Computed values

Task: estimate the r²SCAN result for AgCNH2S2 (space group I-42d, no. 122).
Answer: principal component of the electric field gradient at the silver site -3.77 ×10²¹ V/m², EFG asymmetry (Ag) 0.18, principal component of the electric field gradient at the carbon site 3.16 ×10²¹ V/m², EFG asymmetry (C) 0.01, principal component of the electric field gradient at the nitrogen site -5.55 ×10²¹ V/m² and EFG asymmetry (N) 0.43

Q: What does r²SCAN give for ZrWB2 (space group Amm2)?
A: The formation energy per atom is -0.65 eV/atom.

Task: estimate the r2SCAN+U result for the FeMnBaF7(011) surface (space group P21/c, no. 14) (outermost layer F, subsurface F, half a plane of F and BaFeF).
Answer: theoretical surface band gap 1.24 eV

Task: estimate the r2SCAN and HSE06 result for V5CuK4O15Cl (space group P4, no. 75).
Answer: elastic stiffness constant C11 124 GPa, elastic stiffness constant C12 58.8 GPa, elastic stiffness constant C13 20.1 GPa, elastic stiffness constant C33 33.4 GPa, elastic stiffness constant C44 13.9 GPa and elastic stiffness constant C66 37.2 GPa

Task: estimate the a model fitted to full electron-phonon transport (PBEsol, on bands fitted to HSE06's) result for tin(IV) selenide (space group R-3m, no. 166) (carriers: electrons).
Answer: highest direction-averaged electron power factor (PF), modelled by a fit to full matrix elements 11 μW/(cm K²)

Q: What does GGA-PBEsol give for CuRhIr2 (space group Pmm2, no. 25)?
A: The intrinsic resistivity at 300 K is 12.7 μΩ cm.

Task: estimate the r²SCAN result for Ir2NiScB (space group P4/mmm, no. 123).
Answer: density of states at the Fermi level 0.12 per eV per atom

Q: What does PBEsol+DMFT give for a sheet of MnGeTe3 (space group R-3) (1 layer)?
A: The theoretical band gap is 0.00 eV.

Q: What does HSE06 + SOC give for p-type carriers in Mg2PO4Cl (space group Pna21, no. 33) (remark: The holes are so heavy that they may hop rather than move in bands, which the calculation assumes)?
A: The maximum power factor per unit relaxation time (PF/τ) at 300 K is 3.5 ×10¹⁰ W/(m K² s), the maximum power factor per unit relaxation time (PF/τ) at 600 K is 4.6 ×10¹⁰ W/(m K² s) and the maximum power factor per unit relaxation time (PF/τ) at 900 K is 4.9 ×10¹⁰ W/(m K² s).

Q: What does HSE give for ferrobustamite (FeCa5Si6O18)?
A: The largest unsigned sphere-projected magnetic moment among iron sites is 3.52 μB.

Task: estimate the r²SCAN result for Au2BaF8 (space group I422, no. 97).
Answer: 298 K rms displacement ⟨u_c²⟩^(1/2) of barium atoms 0.120 Å, rms vibrational amplitude of barium in a direction perpendicular to c at 298 K 0.138 Å, 298 K rms displacement ⟨u_c²⟩^(1/2) of gold atoms 0.149 Å, rms vibrational amplitude of gold in a direction perpendicular to c at 298 K 0.126 Å, 298 K rms displacement ⟨u_c²⟩^(1/2) of fluorine atoms 0.197 Å and rms vibrational amplitude of fluorine in a direction perpendicular to c at 298 K 0.180 Å

Q: What does r²SCAN give for AuLiP2 (space group Cm, no. 8)?
A: The mean atomic volume is 19.5 Å^3/atom.

Task: estimate the r²SCAN result for MoW3 (space group P2/m, no. 10).
Answer: elastic stiffness constant C44 152 GPa, elastic stiffness constant C55 161 GPa, elastic stiffness constant C66 161 GPa, elastic stiffness constant C15 -0.3 GPa, elastic stiffness constant C25 16.4 GPa and elastic stiffness constant C35 -15.4 GPa

Task: estimate the r²SCAN result for Zn8Ir4Sc (space group I4/mmm, no. 139).
Answer: mean atomic volume 15.3 Å^3/atom

Task: estimate the r²SCAN result for K2LiVO4 (space group C2/m).
Answer: G 15 GPa and elastic modulus 40 GPa

Task: estimate the r²SCAN result for Ba2Mg3 (space group Fdd2).
Answer: formation energy per atom -0.03 eV/atom

Q: What does GGA-PBEsol give for Ga3CdRh2 (space group Fmmm, no. 69) (remark: without LO-TO splitting)?
A: The highest Γ-point phonon frequency is 295 1/cm.

Task: estimate the r2SCAN+rVV10 result for P3121 GeO2(10-11) on I41/a ZrGeO4(001).
Answer: shortest nearest-neighbor distance across the interface 1.83 Å

Q: What does r²SCAN give for ScAu4Zn6 (space group P-6m2)?
A: The theoretical band gap is 0.00 eV.

Task: estimate the r2SCAN with HSE06 band edges result for S vacancy in HgZnS2 (space group P-4m2) (in the growth that favours it most) (remark: further charges may be stable).
Answer: formation energy in the +2 charge state with the Fermi level at the valence band maximum -0.21 eV and formation energy in the 0 charge state with the Fermi level at the valence band maximum 1.13 eV

Q: What does r²SCAN give for Sc6C2O2N (space group C2/m, no. 12)?
A: The bulk modulus is 153 GPa.

Q: What does r²SCAN give for the lithium nitrate(10-14) surface (space group R-3c, no. 167) (outermost layer O, subsurface LiNO)?
A: The surface formation energy is 0.21 J m-2.

Q: What does rVV10 give for silicon monophosphide (space group R3m, no. 160) (at the lattice parameters of GeP)?
A: The frequency of the lowest Γ-point optical mode (negative values denote imaginary frequencies) is 104.5 1/cm.

Task: estimate the r²SCAN result for Al3Cd2Sr (space group P6/mmm, no. 191).
Answer: theoretical band gap 0.00 eV

Task: estimate the r2SCAN+D3(BJ) result for gray elemental selenium.
Answer: frequency of the lowest Γ-point optical mode (negative values denote imaginary frequencies) 107.1 1/cm

Q: What does PBEsol+D3(BJ) give for Li5PSe (space group P4/mmm, no. 123) (at the lattice parameters of Li5PS)?
A: The theoretical minimum direct band gap is 1.992 eV.

Task: estimate the r2SCAN+rVV10 result for R-3c Ga2O3(0001) with a P6/mmm LaGa2(0001) overlayer.
Answer: shortest nearest-neighbor distance across the interface 2.55 Å and potential step due to the interface dipole 0.14 eV

Task: estimate the r2SCAN+rVV10 result for scandium sesquitelluride (space group P-3m1, no. 164).
Answer: theoretical smallest valence-to-conduction band separation at the same k-point 1.36 eV

Q: What does r²SCAN give for barium titanium oxide (space group C2/m, no. 12)?
A: The mean atomic volume is 16.4 Å^3/atom.
When BaTiO3 (R3m) is measured, the volume is 12.85 Å³/atom (diffraction).

Task: estimate the r²SCAN result for Cs2CdF4 (space group I4/mmm).
Answer: mean atomic volume 21.1 Å^3/atom

Q: What does r2SCAN+U give for WTaCa2O6 (space group P21/c, no. 14)?
A: The Curie–Weiss temperature is -154 K.

Q: What does HSE give for InFrSe (space group Cmcm, no. 63)?
A: The theoretical band gap is 0.00 eV.